{"compound": "GdInAl3", "space_group": "I4mm", "method": "HSE03", "remark": "not the ground state", "calculated bandgap [eV]": 0.00}
{"compound": "K2CeMnO4", "space_group": "P2/m, monoclinic", "method": "r²SCAN+U", "average manganese spin moment with its induced spin polarisation included [μB]": 5}
{"compound": "K2PbCd2Te4", "space_group": "C2/m", "method": "r²SCAN+rVV10", "b-axis hole effective mass [mₑ]": 0.35, "hole band mass in a direction inclined at 2° to [001] [mₑ]": 0.54, "hole effective mass at 2° from the normal to the bc plane [mₑ]": 16}
{"compound": "Ca8Pd2Sn", "space_group": "C2/m, monoclinic", "method": "r²SCAN", "DOS at EF [per eV per atom]": 0.49}
{"compound": "K2MnNb6Cl18", "space_group": "R-3", "method": "r²SCAN+U and HSE06", "static dielectric constant ε0": 9.5}
{"compound": "vulcanite CuTe", "space_group": "Pmmn", "method": "r²SCAN", "ΔHf [eV per atom]": -0.08, "observed": "formation enthalpy = -23.5 kJ/mol (at 298 K, from the electromotive force of cells)"}
{"compound": "Co3Si", "space_group": "Pm-3m, cubic", "system": "collinear AFM, moments changing sign from one (111) plane to the next", "method": "PBEsol", "volume per atom [Å³ per atom]": 10.1}
{"compound": "Tl2HgZrCl6", "space_group": "R3, rhombohedral", "method": "r²SCAN+rVV10", "electron band mass [mₑ]": 6.20}
{"compound": "Zn3BeSe4", "space_group": "I-42m, tetragonal", "method": "r²SCAN", "Pugh's ductility index (B/G)": 1.95, "vl [km/s]": 4.76, "transverse acoustic velocity [km/s]": 2.63, "average speed of sound [km/s]": 2.93, "ΘD [K]": 315, "minimum lattice thermal conductivity κ_min [W/mK]": 0.73}
{"compound": "amorphous SiO2", "system": "Cr on Si's site", "method": "HSE06", "remark": "this method missed its lab check; a learned potential made the glass; HSE06 spreads holes too much in silica; only 2 of 6 sites gave a value", "spread (1σ) across sites of the vertical defect level above Ev for charge +1 to +2 [eV]": 0.09}
{"compound": "Sr6YSc(BO3)6", "space_group": "R-3, rhombohedral", "system": "evaluated at temperature T = 600 K", "method": "r²SCAN", "intragranular κ_lat along the a axis (grain size 100 nm) [W/mK]": 1.0, "b-axis κph within one 100 nm crystallite [W/mK]": 1.0, "lattice thermal conductivity along the c axis within a single 100 nm grain [W/mK]": 1.2}
{"compound": "C9H10BF3N3P", "space_group": "P2_1, monoclinic", "method": "HSE06", "calculated bandgap [eV]": 4.14}
{"compound": "CH10Cl3MnNO2", "space_group": "P2_1/c, monoclinic", "method": "r²SCAN+U+rVV10", "elastic constant C11 [GPa]": 26.2, "elastic constant C12 [GPa]": 13.1, "elastic constant C13 [GPa]": 13.8, "elastic constant C22 [GPa]": 52.3, "elastic constant C23 [GPa]": 15.4, "elastic constant C33 [GPa]": 31.2}
{"compound": "C4F6", "space_group": "R-3m", "system": "at 3 GPa", "method": "HSE06+BSE", "Eb^exc of the direct-exciton ground state [eV]": 4.414, "lowest bright exciton energy [eV]": 6.233, "refractive index at 589 nm including excitonic effects": 1.544}
{"compound": "chalcopyrite AgGaS2", "system": "Eu_Ag center, at the chemical potential limit most favorable to the defect", "method": "r²SCAN with HSE06 band edges", "remark": "further charges may be stable", "formation energy at the VBM for charge state +1 [eV]": 0.08}
{"compound": "LiAl5S8", "space_group": "F-43m, cubic", "method": "r²SCAN", "net magnetization [Bohr magnetons per atom]": 0.00}
{"compound": "Ga0.875In0.125Sb/Ga0.6875Al0.3125Sb heterostructure, pseudomorphic on In0.3125Ga0.6875Sb(001)", "method": "HSE06 + spin-orbit coupling", "conduction band offset ΔEc (positive if lower in Ga0.875In0.125Sb) [eV]": 0.341, "valence band offset ΔEv (positive if lower in Ga0.6875Al0.3125Sb) [eV]": 0.129, "calculated bandgap of Ga0.875In0.125Sb [eV]": 0.250, "calculated bandgap of Ga0.6875Al0.3125Sb [eV]": 0.720}
{"compound": "wurtzite-stannite Cu2HgGeS4", "space_group": "Pmn21", "system": "Mg on Cu's site, in the growth that favours it most", "method": "r²SCAN with HSE06 band edges", "remark": "further charges may be stable", "formation energy ΔEf with the Fermi level at the center of the bandgap [eV]": 0.49}
{"compound": "SrP3", "space_group": "C2/m", "system": "As on P's site, site 8j at 0.15 0.25 0.99, in the growth that favours it most", "method": "r²SCAN with HSE06 band edges", "formation energy ΔEf with the Fermi level at the center of the bandgap [eV]": 0.07}
{"compound": "CrMn2Pt", "space_group": "P4/mmm", "method": "r²SCAN", "reflectivity for light of wavelength 450 nm [%]": 56, "reflectivity for light of wavelength 550 nm [%]": 59, "reflectivity for light of wavelength 633 nm [%]": 59, "reflectivity for light of wavelength 650 nm [%]": 59}
{"compound": "Ba2Ag3Au", "space_group": "Fmmm, orthorhombic", "method": "r²SCAN", "average net Bader charge per Ba atom [e]": 1.30, "average net Bader charge per Ag atom [e]": -0.56, "average net Bader charge per Au atom [e]": -0.94}
{"compound": "bulk 2H-WS2", "system": "Cr_i migration, charge state +1, unpaired electrons: 5", "method": "r²SCAN", "migration barrier in the (0 0 1) plane [eV]": 0.67}
{"compound": "PdAlO2", "space_group": "P6_3/mmc, hexagonal", "method": "r²SCAN", "volume per atom [Å³ per atom]": 10.4}
{"compound": "Pt5PbSi", "space_group": "P4/mmm, tetragonal", "system": "CB electrons", "method": "HSE06 + spin-orbit coupling", "maximum power factor divided by relaxation time at 300 K [×10¹⁰ W/(m K² s)]": 0.11, "maximum power factor divided by relaxation time at 600 K [×10¹⁰ W/(m K² s)]": 0.87, "maximum power factor divided by relaxation time at 900 K [×10¹⁰ W/(m K² s)]": 2.8}